| Crystal | Symmetry | Case | Theory | Result | measured |
|---|---|---|---|---|---|
| ZnBe3Te4 | P-43m | interstitial H | HSE06 | (+/−) transition level above the valence band 0.77 eV; (+/−) transition level below the conduction band 1.94 eV | - |
| BaIn₂Te₄ | I422 | - | HSE06 | unit-cell parameter a 8.663 Å; c 7.142 Å; density 5.436 g/cm^3; average distance from each atom to its closest neighbor 2.932 Å | - |
| Rb₂MoCl₆ | R3̄m | - | r²SCAN+U+rVV10 | energy separation to the next valence band of the same spin 0.00 eV | - |
| Ti₂Pt₂AlSb | I4̄2d | (001)-oriented surface, terminated by 2 Pt, with Ti₂AlSb beneath, from the bulk band edges | HSE06 | surface EA 3.81 eV | - |
| MgZnO2 | P3m1 | electrons | r²SCAN + spin-orbit coupling | Seebeck coefficient S at T = 600 K and doping concentration 1e+18 cm⁻³ -423 uV/K; Seebeck coefficient S at T = 600 K and doping concentration 1e+19 cm⁻³ -232 uV/K; Seebeck coefficient S at T = 600 K and doping concentration 1e+20 cm⁻³ -81 uV/K | - |
| Al₄AsP₃ | P3m1 | - | LDA | frequency of the lowest Γ-point optical mode (negative values denote imaginary frequencies) 66.44 cm-1; relative permittivity εr (electronic contribution, averaged over directions) 8.731; isotropically averaged refractive index n(λ → ∞) 2.955 | - |
| YPd₄CuAl₂ | R3̄m | - | r2SCAN | ε2^inter(3 eV) 7.2; ε2^inter(5 eV) 6.5 | - |
| EuGe2-type BaSi₂ | - | - | r2SCAN | cell volume per atom 25.5 Å3/atom | volume = 25.20 Å³/atom (diffraction) |